DFT results

We ran r²SCAN+rVV10 on the (210) surface of (SF3)(BF4) (Pnma) (remark: perhaps lowered by a distortion) and found that its surface energy σ is 0.05 J/m2. We ran GGA-PBEsol on Mg2TiSn (P4/mmm) (remark: without LO-TO splitting) and found that its ω_max(Γ) is 296 cm-1. We ran PET-OMat-S (machine-learned potential) on Cs2RbKCd4P4 (C2/m) (-1% (010) biaxial strain) and found that its strain energy is 1.074 meV per atom and its average in-plane stress (σxx + σyy)/2 (tensile > 0) is -0.560 GPa. We ran GGA-PBEsol on In2AlGaB2N6 (P1) and found that its static dielectric constant κ is 11.9. We ran AMSET, without screening, in r²SCAN with spin-orbit coupling on wurtzite-stannite Cu2CdGeS4 (Pmn2_1) (temperature: 300, carriers: holes, doping: 19) and found that its AMSET-calculated hole mobility μh at 300 K is 33 cm² V⁻¹ s⁻¹, its Seebeck coefficient calculated with AMSET at 300 K and a hole concentration of 10¹⁹ cm⁻³ is 317 μV/K and its (S²σ)_max for hole doping (AMSET, T = 300 K) is 7.6 μW/(cm K²). Measurements on it find a hole mobility of 15 cm²/(V s) (single crystal, 290 K, Hall mobility, Hall effect). We ran BEEF-vdW on the InAl2B2As5 (11-20) surface (R3m) (d_slab = 7.6 Å) and found that its calculated band gap Eg is 0.88 eV. When BaAu2SnSe4 (C222_1) is calculated with r²SCAN+rVV10, the c-axis hole mass mh,c is 0.36 m_e, the effective mass of holes in the b direction is 0.38 m_e and the hole mass along the a-axis is 0.97 m_e. We ran r²SCAN on the BaCu3As2 (2 0 -1) surface (C2/m) and found that its surface energy σ is 0.59 J/m2.